## ordered Ba0.5Sr0.5F (#166)
DFT-r2SCAN results
interband ε2 (3 eV): 2.5
interband ε2 (5 eV): 1.1

## Ac2SeO6 (#225)
DFT-r2SCAN results
energy above hull: 37 meV/atom
cohesive energy: 5.50 eV/atom
density: 8.64 g/cm³
formation energy with spin-orbit coupling: -2.532 eV/atom

## NbMo7 (I4/mmm)
MS-PBEl results
calculated band gap: 0.00 eV

## GaCoFe14 (#65), hydrogen in an interstitial position
DFT-r2SCAN results
binding energy of one added H atom: -0.10 eV
volume that one added H atom takes up: 2.8 Å³
change of the cell's net moment with one H atom added: -0.09 μB
net moment lost on adding one H atom: 0.09 μB

## Ag3KCs4F12 (#139)
DFT-r2SCAN results
energy above hull: 4 meV/atom
cohesive energy: 3.36 eV/atom
density: 5.03 g/cm³

## BaGeF6 (#166)
DFT-r2SCAN results
hole mass (in the ab plane): 2.6 m_e
hole mass (along c): 9.6 m_e

## AgSe2O5 (#2), cadmium-for-silver substitution, 1 out of 4
r²SCAN+D3(BJ) results
net spin moment of the cell: 1 μB
largest spin moment on one atom: 0.383 μB

## ordered CdSe0.5Te0.5 (#115), +3% strain along [100], no Poisson relaxation
DFT-PBEsol results
remark: doubtful: the gap is so narrow that the bands may be inverted
hole mass (harmonic mean over directions): 0.106 m_e

## RbNbSe2 (P63/mmc)
r²SCAN+rVV10 results
volume: 23.7 Å³ per atom

## Hf3Ti3CoAs2 (P-62m)
DFT-r2SCAN results
states at Fermi level with spin-orbit coupling: 0.76 per eV per atom

## Mo50Ni50 amorphous alloy
DFT-r2SCAN results
remark: a learned potential made the glass; some cells are partly ordered; not converged
thermopower at 300 K: 2.5 μV/K

## Ba2In2O5 (Ima2)
r²SCAN, without spin-orbit coupling, over all directions results
mean electron effective mass: 0.29 electron masses

## PdGeS3, iron-for-palladium substitution in a sheet, 1 out of 4
MGGAC results
remark: doubtful
ionization potential: 5.31 eV

## Ge(BF4)2 (C2/m)
r²SCAN+rVV10 results
quadrupole coupling size (B): 0.296 MHz
highest NQR line (B): 0.151 MHz

## Cu8Ga2Si (C2/m)
DFT-r2SCAN results
interband ε2 (3 eV): 10
interband ε2 (5 eV): 7.5

## Y2Si2O7 (P21/m), (103) surface, ending in Si (out of SiO2) over half a plane of Y2O3, 2 O (out of SiO2) and SiO2
DFT-r2SCAN results
calculated gap at face: 2.93 eV

## ScMgTlCl6 (#163)
r²SCAN+rVV10 results
electron density of states mass: 7.8 m_e
effective density of conduction states at 300 K: 5.5e+20 per cm³
distance to the next conduction band: 0.00 eV
hole mass: 0.86 m_e
hole density of states mass: 0.85 m_e
effective density of valence states at 300 K: 2e+19 per cm³

## La2BaTe3 (#164)
DFT-r2SCAN results
resistivity at 300 K: 57.0 μΩ cm

## Eu3Os2O10 (C2/m)
DFT-r2SCAN results
states at Fermi level with spin-orbit coupling: 0.78 per eV per atom

## URb2F6 (#63), (0 1 0) surface plane, terminated by 2 F, with 2 Rb beneath
r²SCAN+U results
moment within spheres of topmost atoms (U): 1.67 μB

## Ga3AlP2Bi2 (#160)
DFT (LDA) results
volume: 24.9 Å³ per atom

## Zn4MnHf (#216)
DFT-r2SCAN results
volume: 14.9 Å³ per atom

## HfTe5 (#8)
DFT (LDA) results
volume: 29.9 Å³ per atom
expt.: HfTe5 (Cmcm): volume 32.95 Å³/atom (diffraction)

## LiB6 (#221)
DFT-r2SCAN results
formation energy: -0.01 eV per atom

## SbAs2 (#12)
r²SCAN+rVV10 results
mean Bader charge (Sb): 0.18 e
mean Bader charge (As): -0.09 e

## YLiSiO4 (#14)
DFT-HSE06 results
calculated band gap: 6.99 eV

## 2H-NiSrO3
GW (G0W0@r²SCAN) results
calculated least direct gap: 2.98 eV
quasiparticle weight at valence top: 0.68
quasiparticle weight at conduction bottom: 0.70
calculated band gap with spin-orbit coupling: 2.81 eV
calculated least direct gap with spin-orbit coupling: 2.98 eV

## PdRu2Zr3 (#123)
DFT-r2SCAN results
reflectance (450 nm): 46 %
reflectance (550 nm): 50 %
reflectance (633 nm): 54 %
reflectance (650 nm): 56 %

## Al2Ca2O5 (#69), T/K = 600
DFT-r2SCAN results
lattice thermal conductivity within one 100 nm grain (a): 3.0 W/(m K)
lattice thermal conductivity within one 100 nm grain (b): 2.5 W/(m K)
lattice thermal conductivity within one 100 nm grain (c): 2.9 W/(m K)

## Sc2HfRu3Si3 (Amm2)
PET-MAD-S 1.6 (machine-learned potential) results
formation energy: -0.99 eV per atom

## CrMo3 (#223)
DFT-HSE06 results
calculated band gap: 0.00 eV

## BeZnTe2 (#26)
r²SCAN+rVV10 results
field gradient Vzz (Zn): -0.74 ×10²¹ V/m²
field gradient's asymmetry (Zn): 0.01
quadrupole coupling size (Zn): 2.18 MHz
highest NQR line (Zn): 0.654 MHz
field gradient Vzz (Be): 0.041 ×10²¹ V/m²
field gradient's asymmetry (Be): 0.76